Computed values

At the r2SCAN meta-GGA level, trigonal NiFeSb2 [P-3m1] shows a largest atomic moment of 2.63 μB, a magnetisation of 0.00 T, a size of the spin polarisation at Fermi level of 0.0 % and a lead of parallel spins over the best other order of -44 meV per magnetic atom.

At the r2SCAN meta-GGA level, melilite-type MgEu2Si2O7 (remark: the magnetic order is undecided) shows a largest atomic moment of 6.78 μB, a magnetisation of 0.99 T and a lead of parallel spins over the best other order of 1 meV per magnetic atom. When it is measured, the saturation moment per atom is 1.1 μB (powder, M(H) up to 9 T at 1.8 K).

At the r2SCAN meta-GGA level, rhombohedral NpLuN2 [R-3m] shows a largest atomic moment of 2.98 μB.

At the r2SCAN+rVV10 level, rhombohedral Fe2BiAcO6 [R3] shows a largest atomic moment of 3.78 μB, a magnetisation of 0.00 T and a lead of parallel spins over the best other order of -325 meV per magnetic atom.

According to r2SCAN+rVV10, monoclinic CrFeAgO5 [C2/c] has a largest atomic moment of 3.50 μB, a magnetisation of 0.00 T and a lead of parallel spins over the best other order of -273 meV per magnetic atom.

At the r2SCAN+rVV10 level, MnCrSeS [Cm] shows a largest atomic moment of 4.22 μB and a magnetisation of 0.00 T.

According to r2SCAN meta-GGA, Li7TiSi [P3m1] (remark: the magnetic order is undecided) has a largest atomic moment of 1.33 μB, a magnetisation of 0.14 T, a size of the spin polarisation at Fermi level of 26 % and a lead of parallel spins over the best other order of 2 meV per magnetic atom.

At the r2SCAN meta-GGA level, orthorhombic ordered MnSb0.5As0.5 [Pnma] shows a largest atomic moment of 3.80 μB, a magnetisation of 1.11 T, a size of the spin polarisation at Fermi level of 7 % and a lead of parallel spins over the best other order of 54 meV per magnetic atom.

At the r2SCAN+U level, Cs2VO3 [Cmcm] shows a largest atomic moment of 0.66 μB, a magnetisation of 0.00 T and a lead of parallel spins over the best other order of -87 meV per magnetic atom.

According to r2SCAN+U, trigonal VLiO2 [P3m1] has a largest atomic moment of 1.47 μB, a magnetisation of 0.00 T and a lead of parallel spins over the best other order of -40 meV per magnetic atom.

According to r2SCAN meta-GGA, orthorhombic iron monoantimonide [Cmcm] has a largest atomic moment of 2.51 μB, a magnetisation of 0.00 T, a size of the spin polarisation at Fermi level of 0.0 % and a lead of parallel spins over the best other order of -64 meV per magnetic atom.

At the DFT (PBE) level, Eu7O7Br4 [R3m] shows a largest atomic moment of 6.34 μB, a magnetisation of 0.56 T and a size of the spin polarisation at Fermi level of 55 %.

At the r2SCAN meta-GGA level, hexagonal InLa2 [P63/mmc] shows a largest atomic moment of 0.39 μB and a size of the spin polarisation at Fermi level of 60 %.

At the r2SCAN+rVV10 level, tetragonal Pt2NiFe [P4/mmm] shows a largest atomic moment of 3.47 μB, a magnetisation of 1.12 T, a size of the spin polarisation at Fermi level of 51 % and a lead of parallel spins over the best other order of 33 meV per magnetic atom.

At the r2SCAN+rVV10 level, orthorhombic europium carbodiimide [Pnma] shows a largest atomic moment of 6.73 μB, a magnetisation of 1.30 T and a lead of parallel spins over the best other order of 5 meV per magnetic atom.

According to r2SCAN+U, rhombohedral V5Li3O8 [R-3m] (remark: the magnetic order is undecided) has a largest atomic moment of 2.04 μB, a magnetisation of 0.16 T and a lead of parallel spins over the best other order of -126 meV per magnetic atom.

According to r2SCAN+U+rVV10, monoclinic CrSrTeO6 [C2/c] has a largest atomic moment of 1.68 μB, a magnetisation of 0.00 T and a lead of parallel spins over the best other order of -2 meV per magnetic atom.

At the r2SCAN+U+rVV10 level, K2VO3 [Cmcm] (remark: the magnetic order is undecided) shows a largest atomic moment of 0.74 μB, a magnetisation of 0.13 T and a lead of parallel spins over the best other order of 0.0 meV per magnetic atom.

At the r2SCAN meta-GGA level, cubic GaCoFe2 [F-43m] shows a largest atomic moment of 2.79 μB, a magnetisation of 1.59 T, a size of the spin polarisation at Fermi level of 51 % and a lead of parallel spins over the best other order of 104 meV per magnetic atom. In experiments on GaCoFe2 (L2_1, Fm-3m), the saturation moment per atom is 1.27 μB.

According to r2SCAN meta-GGA, tetragonal Rh4GdB4 [P42/nmc] has a largest atomic moment of 7.03 μB, a magnetisation of 0.80 T, a size of the spin polarisation at Fermi level of 1 % and a lead of parallel spins over the best other order of 1 meV per magnetic atom.

At the r2SCAN meta-GGA level, monoclinic PdHgF4 [P21/c] shows a largest atomic moment of 1.37 μB, a magnetisation of 0.00 T and a lead of parallel spins over the best other order of -50 meV per magnetic atom.

According to r2SCAN+U, monoclinic Co2Cs2O5 [C2/m] has a largest atomic moment of 2.83 μB, a magnetisation of 0.00 T and a lead of parallel spins over the best other order of -158.4 meV per magnetic atom.

According to r2SCAN meta-GGA, Na2CoO2 [Pnma] has a largest atomic moment of 2.16 μB, a magnetisation of 0.00 T and a lead of parallel spins over the best other order of -83.5 meV per magnetic atom.

According to r2SCAN+rVV10, hexagonal Bi2FeGd6 [P-62m] has a largest atomic moment of 7.52 μB, a magnetisation of 2.09 T and a size of the spin polarisation at Fermi level of 40 %.

At the r2SCAN+U+rVV10 level, monoclinic NbMnI4Cl2 [C2] (remark: the magnetic order is undecided) shows a largest atomic moment of 4.52 μB, a magnetisation of 0.17 T and a lead of parallel spins over the best other order of -2 meV per magnetic atom.

At the r2SCAN+U level, cubic VBaO3 [Pm-3m] shows a largest atomic moment of 0.94 μB, a magnetisation of 0.19 T, a size of the spin polarisation at Fermi level of 100 % and a lead of parallel spins over the best other order of 16 meV per magnetic atom.

At the r2SCAN meta-GGA level, orthorhombic ordered Sr0.5Ca0.5TcO3 [Pmc21] shows a largest atomic moment of 1.50 μB, a magnetisation of 0.00 T and a lead of parallel spins over the best other order of -283 meV per magnetic atom.

According to DFT (PBE), cubic Al6CoEuLa [F-43m] has a largest atomic moment of 6.64 μB, a magnetisation of 0.00 T, a size of the spin polarisation at Fermi level of 0.0 % and a lead of parallel spins over the best other order of -11 meV per magnetic atom.

According to r2SCAN+U, V8O9 [P-1] has a largest atomic moment of 2.12 μB, a magnetisation of 0.00 T and a lead of parallel spins over the best other order of -238 meV per magnetic atom.

At the r2SCAN+rVV10 level, monoclinic Eu2SiSe4 [P21] shows a largest atomic moment of 6.89 μB, a magnetisation of 0.88 T and a lead of parallel spins over the best other order of 1 meV per magnetic atom.

According to r2SCAN+rVV10, Pa3TiSb5 [P63/mcm] has a largest atomic moment of 1.06 μB, a magnetisation of 0.25 T, a size of the spin polarisation at Fermi level of 76 % and a lead of parallel spins over the best other order of 17 meV per magnetic atom.

According to r2SCAN+rVV10, EuBeSiO4 [I-4] has a largest atomic moment of 6.76 μB, a magnetisation of 0.95 T and a lead of parallel spins over the best other order of 1.3 meV per magnetic atom.